Calculated properties

At the HSE level, Mo2NiGa (F-43m) (on the lattice of Fe2NiGa) shows a lowest optical phonon at the zone centre (negative if imaginary) of 243.1 cm⁻¹.
According to r²SCAN, HfSiO4 (I41/amd) has a lowest optical phonon at the zone centre (negative if imaginary) of 144.5 cm⁻¹, a mean lattice thermal conductivity at 300 K of 20.36 W/(m K), a lattice thermal conductivity across the c axis at 300 K of 19.65 W/(m K), a lattice thermal conductivity along the c axis at 300 K of 21.80 W/(m K) and a mean lattice thermal conductivity at 300 K with a single isotope of each element of 20.51 W/(m K). When it is measured, the thermal conductivity is 11 W/(m K) (polycrystal, 295 K) and the thermal conductivity is 13.3 W/(m K) (polycrystal, 97.6% dense, 303 K, laser flash and hot disk).
According to rVV10, MoSn2Se6 (C2/m) has a lowest optical phonon at the zone centre (negative if imaginary) of 23.85 cm⁻¹.
According to GGA-PBEsol, chalcopyrite ZnSnP2 (+3% uniaxial strain along [110]) has a lowest optical phonon at the zone centre (negative if imaginary) of 80.51 cm⁻¹, a mean lattice thermal conductivity at 300 K of 34.41 W/(m K), a lattice thermal conductivity across the c axis at 300 K of 33.99 W/(m K), a lattice thermal conductivity along the c axis at 300 K of 35.25 W/(m K) and a mean lattice thermal conductivity at 300 K with a single isotope of each element of 39.16 W/(m K). Measurements on unstrained ZnSnP2 (I-42d) find a thermal conductivity of 4.2 W/(m K) (polycrystal, 300 K, flash thermal diffusivity).
According to SevenNet-0 (machine-learned potential), Ni3In2Ge (P6/mmm) has a lowest optical phonon at the zone centre (negative if imaginary) of 71.11 cm⁻¹.
At the HSE12s level, BaSc2Zn2 (Cmmm) shows a lowest optical phonon at the zone centre (negative if imaginary) of -45.56 cm⁻¹.
According to r²SCAN, Li2GeSSe2 (Cmc21) has a lowest optical phonon at the zone centre (negative if imaginary) of 55.66 cm⁻¹.
At the GGA-PBEsol level, MgC2 (C2/m) shows a lowest optical phonon at the zone centre (negative if imaginary) of 155.2 cm⁻¹.
According to r²SCAN+D3(BJ), LaAlO3 (P63/mmc) has a lowest optical phonon at the zone centre (negative if imaginary) of -51.94 cm⁻¹, a mean electronic relative permittivity of 3.766, a long-wavelength refractive index (mean over directions) of 1.941 and a birefringence (extraordinary less ordinary index) of -0.049. Measurements on LaAlO3 (phase not stated) find an electronic permittivity of 4 and a refractive index of 4.98 (at 299792 nm, at 1 THz).
At the MACE-MPA-0 (machine-learned potential) level, Sc2HfCu (P4/mmm) (+1% uniaxial strain along [001]) shows a lowest optical phonon at the zone centre (negative if imaginary) of 94.80 cm⁻¹.
At the r²SCAN level, Gd2Si2O7 (C2/m) shows a lowest optical phonon at the zone centre (negative if imaginary) of 75.23 cm⁻¹.
At the GGA-PBEsol level, LaIrSi (P4/nmm) shows a lowest optical phonon at the zone centre (negative if imaginary) of 102.4 cm⁻¹.
At the GGA-PBEsol level, halite (NaCl) (+2.4% biaxial strain in the (110) plane) shows a lowest optical phonon at the zone centre (negative if imaginary) of 134.2 cm⁻¹, a mean electronic relative permittivity of 2.541 and a long-wavelength refractive index (mean over directions) of 1.594. Measurements on unstrained NaCl (Fm-3m) find an electronic permittivity of 2.25 (table mostly at 300 K). Measurements on unstrained NaCl (rocksalt, Fm-3m) find a refractive index of 1.544 (white light).
According to GGA-PBEsol, LaRhAsF (P4/nmm) has a lowest optical phonon at the zone centre (negative if imaginary) of 86.92 cm⁻¹.
According to GGA-PBEsol, Ga5N2P2Sb (R3m) has a lowest optical phonon at the zone centre (negative if imaginary) of 29.92 cm⁻¹.
According to HISS, CaWO4 (I41/a) (+2.25% shear strain between [110] and [001]) has a lowest optical phonon at the zone centre (negative if imaginary) of 85.30 cm⁻¹.
At the DFT-LDA level, HgAl2 (Fm-3m) shows a lowest optical phonon at the zone centre (negative if imaginary) of 206.4 cm⁻¹.
At the PET-OMat-S (machine-learned potential) level, Hg4MgSe2Te3 (Imm2) shows a lowest optical phonon at the zone centre (negative if imaginary) of 20.91 cm⁻¹.
According to r²SCAN, EuLa2O4I (P4/mmm) has a lowest optical phonon at the zone centre (negative if imaginary) of 43.92 cm⁻¹.
According to HSE, FeInAl2 (I4/mmm) (remark: doubtful) has a lowest optical phonon at the zone centre (negative if imaginary) of 107.7 cm⁻¹.
According to SG4, In2GeTe (I-42d) (+1.6% biaxial strain in the (001) plane) has a lowest optical phonon at the zone centre (negative if imaginary) of 35.99 cm⁻¹.
According to r²SCAN, Ag3SnF7 (Cm) has a lowest optical phonon at the zone centre (negative if imaginary) of 26.84 cm⁻¹, a mean electronic relative permittivity of 2.977 and a long-wavelength refractive index (mean over directions) of 1.725.
At the SevenNet-0 (machine-learned potential) level, Hf2NiAu (P4mm) shows a lowest optical phonon at the zone centre (negative if imaginary) of 69.60 cm⁻¹.
According to MACE-MPA-0 (machine-learned potential), NbTaW (Imma) has a lowest optical phonon at the zone centre (negative if imaginary) of 72.59 cm⁻¹.
At the r²SCAN level, Pb3Sn2SeTe4 (R-3m) (-0.8% biaxial strain in the (11-20) plane) shows a lowest optical phonon at the zone centre (negative if imaginary) of -25.26 cm⁻¹.
At the HSE06+D3(BJ) level, OsNO2F6 (Cmmm) (at 6 GPa) shows a lowest optical phonon at the zone centre (negative if imaginary) of -43.41 cm⁻¹.
According to HSE, Mg3SnSe4 (P4/mmm) (on the lattice of Mg3SnS4) has a lowest optical phonon at the zone centre (negative if imaginary) of 48.84 cm⁻¹.
According to GGA-PBEsol, In7As6Sb (R3m) has a lowest optical phonon at the zone centre (negative if imaginary) of 22.39 cm⁻¹, a mean lattice thermal conductivity at 300 K of 9.947 W/(m K), a lattice thermal conductivity across the c axis at 300 K of 10.72 W/(m K), a lattice thermal conductivity along the c axis at 300 K of 8.408 W/(m K) and a mean lattice thermal conductivity at 300 K with a single isotope of each element of 9.971 W/(m K).
At the HSE level, ordered Cs1.5Rb0.5Te (P-4m2) (+1.5% biaxial strain in the (001) plane, other dimensions held) shows a lowest optical phonon at the zone centre (negative if imaginary) of 33.67 cm⁻¹.
At the GGA-PBEsol level, BaMnGe (P4/nmm) (at 2 GPa) shows a lowest optical phonon at the zone centre (negative if imaginary) of 63.12 cm⁻¹.
At the HSE level, Hf3SiO8 (I-42m) (on the lattice of Hf3GeO8) shows a lowest optical phonon at the zone centre (negative if imaginary) of 80.58 cm⁻¹.
According to r²SCAN, MgCdGe2P4 (I-4) (on the lattice of MgCdSi2P4) has a lowest optical phonon at the zone centre (negative if imaginary) of 76.22 cm⁻¹, a mean electronic relative permittivity of 9.282 and a long-wavelength refractive index (mean over directions) of 3.047.